ordered Sr<sub>0.5</sub>Ca<sub>0.5</sub>MoO<sub>4</sub> [I-4] by DFT-LDA → ΔE<sub>f</sub> -2.88 eV per atom
Ru<sub>2</sub>Co<sub>3</sub>Ga [Cmmm] by PET-OMat-S (machine-learned potential) → ΔE<sub>f</sub> 0.08 eV per atom
LaCoPO [P4/nmm] by r²SCAN → ΔE<sub>f</sub> -2.09 eV per atom
LuV<sub>x</sub>Ni<sub>1−x</sub>O<sub>3</sub> (x = 0.875) [Pnma], random alloy by r2SCAN+U → ΔE<sub>f</sub> -3.18 eV per atom
CaCu2Ga5 [Immm] by r²SCAN → ΔE<sub>f</sub> -0.28 eV per atom
KSnTe<sub>2</sub> [I4/mcm] by r²SCAN → ΔE<sub>f</sub> -0.66 eV per atom
monoclinic copper germanium sulfide by BEEF-vdW → ΔE<sub>f</sub> -0.32 eV per atom [observed: formation enthalpy = -213.7 kJ/mol (298 K, EMF with Cu4RbCl3I2 solid electrolyte)]
aluminum monoselenide [R3m] by HSE06+D3 → ΔE<sub>f</sub> -0.78 eV per atom
TiSn2O6 [P42/mnm] by r²SCAN → ΔE<sub>f</sub> -2.32 eV per atom
Sc<sub>2</sub>PtAg [P4/mmm] by GGA-PBEsol → ΔE<sub>f</sub> -0.78 eV per atom
Ti<sub>5</sub>V<sub>5</sub>Si<sub>6</sub> [Amm2] by r²SCAN → ΔE<sub>f</sub> -0.76 eV per atom
TlAgRuF<sub>6</sub> [C2] by r²SCAN → ΔE<sub>f</sub> -1.84 eV per atom
TiTa2O6 [P-1], no spin by r²SCAN → ΔE<sub>f</sub> -3.04 eV per atom
NaSrAs [P-62m] by r2SCAN+rVV10 → ΔE<sub>f</sub> -1.07 eV per atom
Cd<sub>3</sub>In<sub>2</sub>Cl<sub>8</sub> [C2/m] by r2SCAN+rVV10 → ΔE<sub>f</sub> -1.27 eV per atom
zavaritskite (bismuth oxyfluoride) by r²SCAN → ΔE<sub>f</sub> -1.94 eV per atom